Within HSE12s, Al1 Cu1 Ir1 Zr1 (No. 216) is found to have a theoretical band-gap energy of 0.00 eV.
Within MS2, zircon-type lutetium orthophosphate is found to have a C33 of 407 GPa, a C44 of 83.7 GPa and a C66 of 22.4 GPa. Experimentally, it has a C33 of 382 GPa (Brillouin scattering), a C44 of 84.6 GPa (Brillouin scattering) and a C66 of 21.7 GPa (Brillouin scattering).
Within r²SCAN+U shifted to the HSE06 gap, Ruddlesden-Popper dicalcium manganate (No. 142) is found to have a RI (long-wavelength limit) of 2.20, an ion-clamped dielectric constant of 4.86, a refractive index n (λ = 589 nm) of 2.33, a double refraction at long wavelengths of 0.004, a Δn at 589 nm of 0.028 and an energy at which direct absorption first reaches 1 per micrometre of 2.93 eV.
Fe1 Ir1 O8 Sr4 (No. 65) was studied in r²SCAN+U, where its NN Ir–O separation equals 1.94 Å, its NN Fe–O separation equals 1.99 Å and its NN Sr–O separation equals 2.43 Å.
As1 Ga1 In4 Sb4 (No. 44) ((001) biaxial strain, ε = +0.8%) was studied in SOGGA, where its mean in-plane stress (negative in compression) equals 0.467 GPa.
Within HSE06+SOC, conduction electrons in Ba1 O11 P2 Ta2 (No. 166) is found to have a thermopower at 600 K for a doping level of 1e+18 cm⁻³ of -613 μV K⁻¹, a thermopower at 600 K for a doping level of 1e+19 cm⁻³ of -416 μV K⁻¹, a thermopower at 600 K for a doping level of 1e+20 cm⁻³ of -230 μV K⁻¹ and a thermopower at 600 K for a doping level of 1e+21 cm⁻³ of -138 μV K⁻¹.
Within HISS, Cu1 Hf2 Rh1 (No. 123) is found to have a theoretical band-gap energy of 0.00 eV.
Within r²SCAN+rVV10, C8H4CuN4NiS4 (No. 131) (temperature: 300 K) is found to have a median v_g (heat carriers) of 2.2 km/s.
Within r²SCAN+rVV10, As2 K2 Na1 Sn1 (No. 72) is found to have a visible light transmittance of a 10 nm film of 52 %, a spectral width of the hyperbolic regime of 0.29 eV and an average interband dielectric loss factor ε″ over the 800–2500 nm band of 2.4.
As4 Hf1 Pd4 Zr2 (No. 6) was studied in r2SCAN, where its bulk modulus B_0 equals 136 GPa.
BaIn2Te2S2 (Cccm) was studied in r²SCAN+rVV10, where its occupied Te 5s band center relative to the valence band maximum equals -10.11 eV, its number of 5p electrons per tellurium atom in filled states equals 4.6, its occupied Te 5p band center relative to the valence band maximum equals -1.48 eV, its number of 3p electrons per sulfur atom in filled states equals 4.9 and its occupied S 3p band center relative to the valence band maximum equals -1.88 eV.
Ni1 Pd1 Si2 Sr1 (No. 119) was studied in r2SCAN, where its absolute value of eQV_zz/h at the nickel nucleus equals 1.71 MHz, its frequency of the uppermost Ni NQR line equals 0.855 MHz, its principal EFG component V_zz at the Pd site equals 2.42 ×10²¹ V/m², its η of the EFG at Pd equals 0.00, its absolute value of eQV_zz/h at the palladium nucleus equals 38.6 MHz and its frequency of the uppermost Pd NQR line equals 11.6 MHz.
Al2 Mo1 Rh3 (No. 123) was studied in HSE06, where its bulk modulus B_0 equals 248 GPa.
Within r²SCAN with HSE06 band edges, Sr_i in ordered Sr0.8Ca0.2O (No. 87) (under the most favorable growth conditions for the defect) (remark: further charges may be stable) is found to have a formation energy at the VBM for charge state 0 of 8.03 eV.
Within r2SCAN, the (010) surface of Nb5InC2 (Immm) is found to have an E_surf of 2.13 J m-2.
Mn_Hf (13-fold site) in Hf5 Te4 (No. 87) (1 in every 15 substituted) was studied in MVS, where its density of states within about 0.4 eV of the Fermi energy equals 0.571 states/eV per atom, its spin polarization near the Fermi level equals 2.82 %, its total magnetic moment per cell equals 3.128 μB and its maximum site-projected spin moment equals 4.036 μB.
Hf1 Sn1 Ti2 (No. 123) was studied in r2SCAN, where its principal EFG component V_zz at the Hf site equals -17.0 ×10²¹ V/m², its η of the EFG at Hf equals 0.00, its absolute value of eQV_zz/h at the hafnium nucleus equals 1385 MHz, its frequency of the uppermost Hf NQR line equals 297 MHz, its principal EFG component V_zz at the Ti site equals -5.69 ×10²¹ V/m² and its η of the EFG at Ti equals 0.01.
fcc aluminum(110)/rhombohedral KNdTe2(10-14) was studied in r²SCAN+rVV10 with HSE06 band edges (remark: this method failed a lab check: a barrier's change between two metals on one substrate; 4f levels left out), where its n-SBH equals 0.534 eV and its p-SBH equals 1.06 eV.
caesium niobate (CsNbO3) (No. 14) (temperature: 300) was studied in r2SCAN, where its maximum directional lattice thermal conductivity at 300 K from the Boltzmann transport equation with r2SCAN equals 1.48 W/mK, its lattice contribution to the thermal conductivity at 300 K (directional average, single isotope per element, r2SCAN + BTE) equals 0.87 W/mK, its four-phonon scattering rate of heat-carrying phonons normalized to their total rate at 300 K (Boltzmann equation, r2SCAN functional) equals 8.0 %, its phonon mean free path at 50% cumulative lattice thermal conductivity at 300 K (BTE, r2SCAN) equals 3.6 nm, its lattice thermal conductivity κ_a at 300 K from r2SCAN BTE calculations equals 1.47 W/mK and its b-axis κ_l at T = 300 K obtained by solving the BTE with the r²SCAN functional equals 0.58 W/mK.
Within HSE06, BiCoRhO6 (P312) is found to have a theoretical band-gap energy of 0.00 eV.
Within r2SCAN, Cs1 O8 Ru1 S2 (No. 148) is found to have a principal EFG component V_zz at the Cs site of 4.57 ×10²¹ V/m², a η of the EFG at Cs of 0.00, an absolute value of eQV_zz/h at the cesium nucleus of 0.379 MHz, a frequency of the uppermost Cs NQR line of 0.081 MHz, a principal EFG component V_zz at the Ru site of 17.6 ×10²¹ V/m² and a η of the EFG at Ru of 0.00.
AlB2-type zirconium boride was studied in AM05, where its density of states within about 0.2 eV of the Fermi energy equals 0.102 states/eV per atom.
Within r2SCAN, Cr1 Ga3 Ge2 Y3 (No. 189) is found to have a shear modulus of 58.9 GPa, a Young's modulus E of 143 GPa, a negative ratio of transverse to axial strain of 0.21, a ρ of 6.23 g/cm3, an inverse volume compressibility of 82.5 GPa and an A^U of 0.16.
RhSnTe (P21/c) was studied in HSE06+SOC, where its ratio of electrical conductivity to relaxation time along the highest-conductivity axis at 300 K without doping equals 0.00018 ×10¹⁸ per Ω m s, its ratio of electrical conductivity to relaxation time along the highest-conductivity axis at 600 K without doping equals 0.073 ×10¹⁸ per Ω m s, its ratio of electrical conductivity to relaxation time along the highest-conductivity axis at 900 K without doping equals 0.74 ×10¹⁸ per Ω m s, its electrical conductivity divided by relaxation time (undoped, second-best conducting axis, 300 K) equals 7.9e-05 ×10¹⁸ per Ω m s, its electrical conductivity divided by relaxation time (undoped, second-best conducting axis, 600 K) equals 0.046 ×10¹⁸ per Ω m s and its electrical conductivity divided by relaxation time (undoped, second-best conducting axis, 900 K) equals 0.61 ×10¹⁸ per Ω m s.
SrPb2SnBr8 (P2/m) was studied in r²SCAN+rVV10 shifted to the HSE06 gap, where its refractive index at 589 nm at 14° to the c axis equals 2.22, its n_b(589 nm) equals 2.23 and its principal refractive index at 589 nm (14° from a) equals 2.24.
gallium nitride with an a-Si0.7Ta0.3O2.15 overlayer was studied in r²SCAN with hybrid band edges (remark: a learned potential made the glass; this method failed a lab check: barrier for electrons), where its conduction-edge offset (Si0.7Ta0.3O2.15 minus GaN) equals 2.60 eV.
Within r²SCAN+rVV10, Au1 Cs1 O1 (No. 139) is found to have a bulk/shear modulus ratio of 2.64, a longitudinal sound velocity of 2.47 km/s, a transverse elastic wave velocity v_t of 1.24 km/s, an average acoustic velocity of 1.39 km/s, a θ_D of 139 K and a κ_min of 0.31 W/mK.
In6 La5 Sc1 (No. 71) was studied in r2SCAN, where its La 5d partial density of states at the Fermi level per eV per La atom equals 0.63, its La 4f partial density of states at the Fermi level per eV per La atom equals 0.067, its Sc 3d partial density of states at the Fermi level per eV per Sc atom equals 0.67, its In 5s partial density of states at the Fermi level per eV per In atom equals 0.033 and its In 5p partial density of states at the Fermi level per eV per In atom equals 0.22.
Within r²SCAN+U, Fe2 Mg1 Nb1 O6 (No. 1) is found to have an E_form of -2.40 eV per atom.
Na1 S1 Sc1 Se1 (No. 156) was studied in WC, where its atomic volume equals 23.6 Å^3/atom.
P3 Pd1 Si2 (No. 44) was studied in r2SCAN, where its ε_2 at 3 eV excluding the intraband (Drude) term equals 21 and its ε_2 at 5 eV excluding the intraband (Drude) term equals 9.5.
Within r2SCAN, the (110) surface of MoCo (P21/m) is found to have a WF of 4.37 eV.